Compound, Space group, System, Method, Remark, Result, experiment
tetragonal NbPd₁₄Zn, P4/mmm, -, DFT (r2SCAN), -, mean net atomic charge of Nb from Bader analysis 1.58 e; mean net atomic charge of Pd from Bader analysis -0.16 e; mean net atomic charge of Zn from Bader analysis 0.60 e, -
trigonal ZnSnVF₆, P3̄1c, -, r2SCAN+U, -, shear modulus G 21.3 GPa; E 58.2 GPa; Poisson ratio 0.37; theoretical density 4.49 g/cm^3; inverse volume compressibility 70.7 GPa; universal anisotropy index A^U 1.1, -
orthorhombic Cu₂ZnSiSe₄, Pmn2₁, -, hybrid DFT (HSE06), -, calculated band-gap energy 1.68 eV, "band gap 2.35 eV (roughly, a direct gap, at room temperature, by electrolyte electroreflectance, on a single crystal)"
tetragonal CaMoO₄, I4₁/amd, -, DFT (r2SCAN), -, "calculated smallest direct band-gap energy Eg,dir 4.21 eV", "CaMoO4 (I41/a): band gap 4.76 eV (single crystal, optical absorption edge)"
monoclinic K₃NaS₄O₁₀, Pm, -, DFT (r2SCAN), doubtful, direction-averaged hole mass mh (harmonic mean) 8.133 m_0, -
hexagonal Er₆MnBi₂, P6̄2m, -, "r2SCAN+DMFT at 600 K with a fixed double counting, paramagnetic", 4f levels left out; 4f moments left out, "DMFT gap in the paramagnetic phase 0.0 eV; DMFT quasiparticle mass enhancement m*/mb 1.10; Sommerfeld coefficient γ per formula unit from DMFT 10.5 mJ/(mol K²); largest equal-time local moment ⟨m_z²⟩^(1/2) from dynamical mean-field theory (DMFT) 2.32 μ_B; largest long-time local moment (z component, paramagnetic DMFT) 0.50 μ_B", -
tetragonal Ni₉CuAl₂, P4/mmm, -, DFT (r2SCAN), -, copper electric field gradient (Vzz) -0.29 ×10²¹ V/m²; quadrupole asymmetry parameter for copper 0.00; unsigned quadrupole coupling constant (QCC) of Cu 1.54 MHz; highest-frequency Cu NQR line 0.771 MHz; aluminum electric field gradient (Vzz) -0.14 ×10²¹ V/m²; quadrupole asymmetry parameter for aluminum 0.00, -
orthorhombic TcFeCo₂, Cmcm, -, DFT (PBEsol), -, bulk modulus K 294 GPa, -
orthorhombic Rb₅PSe₄Cl₂, Amm2, -, r2SCAN+rVV10, -, energy above hull (E_hull) 73 meV atom⁻¹; E_coh per atom 3.15 eV per atom; theoretical density 3.26 g/cm^3, -
tetragonal FeNi₉Si₂, P4/mmm, -, DFT (r2SCAN), -, N_3d(EF) of Fe in states/(eV·Fe atom) 0.088; N_3d(EF) of Ni in states/(eV·Ni atom) 0.54; N_3p(EF) of Si in states/(eV·Si atom) 0.12, -
LiAu5, Cmmm, -, DFT (r2SCAN), -, unscreened plasma energy of the conduction electrons 7.02 eV; lowest of the three principal unscreened plasma energies 6.83 eV; −ε1/ε2 at 633 nm 1.9; fraction of incident sunlight absorbed by an opaque specimen 25 %; visible transmittance T_vis at a film thickness of 10 nm 46 %; hyperbolic window width 0.00 eV, -
alpha-Li₃N, -, -1.2% (0001) biaxial strain, DFT (LDA), -, direction-averaged hole mass mh (harmonic mean) 1.333 m_0, -
tetragonal Ni₅AlTe₂, I4/mmm, -, r2SCAN+rVV10, -, bulk modulus K 49 GPa, -
monoclinic Sr₃UZr₂N₆, C2/m, -, DFT (r2SCAN), -, minimum U–N interatomic distance 2.29 Å; minimum Zr–N interatomic distance 2.30 Å; minimum Sr–N interatomic distance 2.66 Å, -
trigonal FeSn₂(CN)₆, P3̄, -, r2SCAN+rVV10, -, C15 -1.4 GPa, -
monoclinic Tl₂HgNp₃O₁₂, C2/m, -, DFT (r2SCAN), -, mean net atomic charge of Tl from Bader analysis 0.86 e; mean net atomic charge of Hg from Bader analysis 1.10 e; mean net atomic charge of Np from Bader analysis 2.93 e; mean net atomic charge of O from Bader analysis -0.97 e, -
cubic HfBi, P2₁3, -, DFT (r2SCAN), -, "ε″ (interband, 3 eV) 19; ε″ (interband, 5 eV) 12", -
tetragonal TaMoFe, P4/nmm, -, DFT (r2SCAN), -, "absorption cross section per particle volume (C_abs/V) for a small sphere immersed in water, 400 to 700 nm 9.9 μm²/μm³; absorption cross section per particle volume (C_abs/V) for a small sphere immersed in water, 700 to 1350 nm 4.0 μm²/μm³", -
orthorhombic BaLaAuTe₃, Pnma, -, r2SCAN+rVV10, -, minimum Au–Te interatomic distance 2.76 Å; minimum La–Te interatomic distance 3.18 Å; minimum Ba–Te interatomic distance 3.48 Å, -
tetragonal AgAl₅, P4/mmm, -, SCAN+rVV10, -, density of electronic states g(E) within roughly 0.2 eV on either side of the Fermi level 0.352 states/eV per atom, -
tetragonal BaSi₂P₂, P4₂mc, p-type carriers, HSE06 + SOC, -, (S²σ/τ)_max at T = 900 K subject to abs(S) ≥ 100 μV/K 11 ×10¹⁰ W/(m K² s), -
trigonal GeSi₇O₁₆, P3₁21, -, DFT (r2SCAN), -, largest component of the Pockels tensor 0.41 pm/V; maximum n³r 1.56 pm/V; maximum n³r/ε with ε along the applied field 0.34 pm/V, -
rhombohedral Mg₂BrCl₃, R3̄m, -, r2SCAN+rVV10, -, energy separation between the two highest valence bands 0.07 eV, -
Zr2NiRh5, Pbam, -, DFT (r2SCAN), -, N_4d(EF) of Zr in states/(eV·Zr atom) 0.47; N_3d(EF) of Ni in states/(eV·Ni atom) 0.84; N_4d(EF) of Rh in states/(eV·Rh atom) 0.72, -
orthorhombic Cu₂AgAu₄, Pbam, -, DFT (r2SCAN), -, N_3d(EF) of Cu in states/(eV·Cu atom) 0.097; N_4d(EF) of Ag in states/(eV·Ag atom) 0.056; N_5d(EF) of Au in states/(eV·Au atom) 0.088, -
A15 Nb3Ga, Pm-3n, Ga 2p3/2 core level, hybrid DFT (HSE06), -, Fermi-level-referenced binding energy (BE) 1112.78 eV, -
orthorhombic V₂Co₃Ga₃, Immm, -, DFT (r2SCAN), -, Ga 4p electron count per atom (filled states) 2.5; centre of gravity of the occupied Ga 4p states with respect to the Fermi energy -4.22 eV, -
monoclinic SiAs₂S₅, P2/c, -, r2SCAN+rVV10, -, theoretical density 2.68 g/cm^3; E_coh per atom 3.63 eV per atom, -
Cr₃Si(111)/ThN(111) interface, -, -, r2SCAN+rVV10, -, ideal work of separation 4.12 J/m²; shortest interfacial contact distance 2.86 Å; contact potential difference Φ(Cr₃Si) − Φ(ThN) 0.91 eV, -
TaNb4N5, R-3m, at 1.5 GPa, DFT (LDA), -, density of electronic states g(E) within roughly 0.2 eV on either side of the Fermi level 0.473 states/eV per atom, -
rhombohedral ScNi₈Au₃, R3m, -, DFT (r2SCAN), -, net spin magnetisation including spin-orbit coupling 3.48 μB per formula unit, -
rhombohedral NaDyS₂, R3̄m, conduction electrons, r2SCAN + SOC, -, peak thermoelectric power factor per relaxation time at room temperature 12 ×10¹⁰ W/(m K² s); peak thermoelectric power factor per relaxation time at 600 K 34 ×10¹⁰ W/(m K² s); peak thermoelectric power factor per relaxation time at 900 K 62 ×10¹⁰ W/(m K² s), -